[r²SCAN+U] CaCoF6 [R-3], absolute temperature 300 K: lattice thermal conductivity = 1.7 W/(m K), isotopically pure lattice thermal conductivity = 1.7 W/(m K), lattice thermal conductivity in 100 nm grains = 1.5 W/(m K), lattice thermal diffusivity = 0.68 mm²/s, isochoric heat capacity = 2.56 MJ/(m³ K), heat capacity weighted anharmonic linewidth percent of frequency = 6.2
[r²SCAN+rVV10] Ba2BeP2 [Ibam], absolute temperature 300 K: lattice thermal conductivity (a) = 2.9 W/(m K), lattice thermal conductivity (b) = 2.3 W/(m K), lattice thermal conductivity (c) = 4.3 W/(m K)
[r²SCAN+rVV10] AlGeTe [R-3m], absolute temperature 600 K: lattice thermal conductivity = 8.6 W/(m K), isotopically pure lattice thermal conductivity = 9.0 W/(m K), lattice thermal conductivity in 100 nm grains = 5.1 W/(m K), lattice thermal diffusivity = 6.0 mm²/s, isochoric heat capacity = 1.44 MJ/(m³ K), heat capacity weighted anharmonic linewidth percent of frequency = 1.0
[r²SCAN+U] Ba3CoScO6 [R-3c], at 600 K: lattice thermal conductivity (a) = 2.6 W/(m K), lattice thermal conductivity (b) = 2.6 W/(m K), lattice thermal conductivity (c) = 6.1 W/(m K)
[r²SCAN] Al2MgO4 [P3m1], absolute temperature 300 K: lattice thermal conductivity = 25 W/(m K), isotopically pure lattice thermal conductivity = 26 W/(m K), lattice thermal conductivity in 100 nm grains = 13 W/(m K), lattice thermal diffusivity = 8.7 mm²/s, isochoric heat capacity = 2.90 MJ/(m³ K), heat capacity weighted anharmonic linewidth percent of frequency = 0.79; vs experiment: Al2MgO4 (Fd-3m): thermal conductivity = 15 W/(m K) (ceramic)
[r²SCAN] kesterite Cu2Se4SiZn, absolute temperature 600 K: lattice thermal conductivity (a) = 2.2 W/(m K), lattice thermal conductivity (b) = 2.2 W/(m K), lattice thermal conductivity (c) = 2.2 W/(m K)
[r²SCAN+rVV10] CuK5Sb2 [R-3m], absolute temperature 300 K: lattice thermal conductivity = 0.54 W/(m K), isotopically pure lattice thermal conductivity = 0.54 W/(m K), lattice thermal conductivity in 100 nm grains = 0.50 W/(m K), lattice thermal diffusivity = 0.46 mm²/s, isochoric heat capacity = 1.16 MJ/(m³ K), heat capacity weighted anharmonic linewidth percent of frequency = 7.1
[r²SCAN] Cl3La3O6U [P6_3/m], absolute temperature 600 K: lattice thermal conductivity (a) = 0.77 W/(m K), lattice thermal conductivity (b) = 0.77 W/(m K), lattice thermal conductivity (c) = 1.7 W/(m K)
[r²SCAN+U] Cl4CoNa2 [Pnma], absolute temperature 300 K: lattice thermal conductivity (a) = 0.75 W/(m K), lattice thermal conductivity (b) = 1.0 W/(m K), lattice thermal conductivity (c) = 1.3 W/(m K)
[r²SCAN] O5Sc2Ti [Cmcm], absolute temperature 300 K: lattice thermal conductivity = 9.0 W/(m K), isotopically pure lattice thermal conductivity = 9.0 W/(m K), lattice thermal conductivity in 100 nm grains = 6.0 W/(m K), lattice thermal diffusivity = 3.6 mm²/s, isochoric heat capacity = 2.48 MJ/(m³ K), heat capacity weighted anharmonic linewidth percent of frequency = 2.5
[r²SCAN] B-O5Ta2 [C2/c], absolute temperature 300 K: lattice thermal conductivity = 9.1 W/(m K), isotopically pure lattice thermal conductivity = 9.1 W/(m K), lattice thermal conductivity in 100 nm grains = 5.8 W/(m K), lattice thermal diffusivity = 3.5 mm²/s, isochoric heat capacity = 2.58 MJ/(m³ K), heat capacity weighted anharmonic linewidth percent of frequency = 1.7; vs experiment: O5Ta2 (phase not stated): thermal conductivity = 0.12 W/(m K) (cross-plane, 0.5-2.0 um sputtered film on silicon)
[r²SCAN+rVV10] ILuO [P4/nmm], absolute temperature 600 K: lattice thermal conductivity (a) = 3.4 W/(m K), lattice thermal conductivity (b) = 3.4 W/(m K)
[r²SCAN] Cu4SnP10 [R3m], at 600 K: lattice thermal conductivity = 1.3 W/(m K), isotopically pure lattice thermal conductivity = 1.3 W/(m K), lattice thermal conductivity in 100 nm grains = 1.1 W/(m K), lattice thermal diffusivity = 0.57 mm²/s, isochoric heat capacity = 2.19 MJ/(m³ K), heat capacity weighted anharmonic linewidth percent of frequency = 5.7
[r²SCAN+rVV10] GaS [R3m], absolute temperature 300 K: lattice thermal conductivity = 27 W/(m K), isotopically pure lattice thermal conductivity = 29 W/(m K), lattice thermal conductivity in 100 nm grains = 12 W/(m K), lattice thermal diffusivity = 16 mm²/s, isochoric heat capacity = 1.72 MJ/(m³ K), heat capacity weighted anharmonic linewidth percent of frequency = 0.47; vs experiment: GaS (P63/mmc): thermal conductivity = 10 W/(m K) (single crystal, in the basal plane, 295 K, steady-state heat flow)
[r²SCAN] La3NbO7 [Pnma], absolute temperature 300 K: lattice thermal conductivity = 1.8 W/(m K), isotopically pure lattice thermal conductivity = 1.8 W/(m K), lattice thermal conductivity in 100 nm grains = 1.6 W/(m K), lattice thermal diffusivity = 0.81 mm²/s, isochoric heat capacity = 2.26 MJ/(m³ K), heat capacity weighted anharmonic linewidth percent of frequency = 5.5
[r²SCAN+U] AlCoLa2O6 [R-3], absolute temperature 600 K: lattice thermal conductivity (a) = 2.6 W/(m K), lattice thermal conductivity (b) = 2.6 W/(m K), lattice thermal conductivity (c) = 3.2 W/(m K)